Computed values

[r2SCAN] Ca2Ag5 (Ibam): mean atomic volume = 21.7 Å^3/atom
[r2SCAN+U] GaGeNbO6 (#150), spin-paired calculation: mean atomic volume = 10.1 Å^3/atom
[r2SCAN] Ga3Al4As7 (#160): mean atomic volume = 22.8 Å^3/atom
[r2SCANh] MgCdZnSe3 (#156): mean atomic volume = 25.8 Å^3/atom
[N12] AuPdIn2 (Pm): mean atomic volume = 19.2 Å^3/atom
[r2SCAN] Sr3VPO8 (#166), chemically disordered alloy: mean atomic volume = 13.4 Å^3/atom
[r2SCAN] Cu2V2O7 (copper pyrovanadate) (#43): mean atomic volume = 12.8 Å^3/atom [measured: volume = 12.71 Å³/atom (diffraction)]
[PBEsol] VWZr2C4 (#166): mean atomic volume = 11.0 Å^3/atom
[mBEEF] LaAgC (#129): mean atomic volume = 23.1 Å^3/atom
[r2SCAN] In6Ga (#57): mean atomic volume = 25.7 Å^3/atom
[r2SCAN] AuPd (#187): mean atomic volume = 16.3 Å^3/atom
[r2SCAN+rVV10] AgCuCdSiTe4 (#82): mean atomic volume = 29.2 Å^3/atom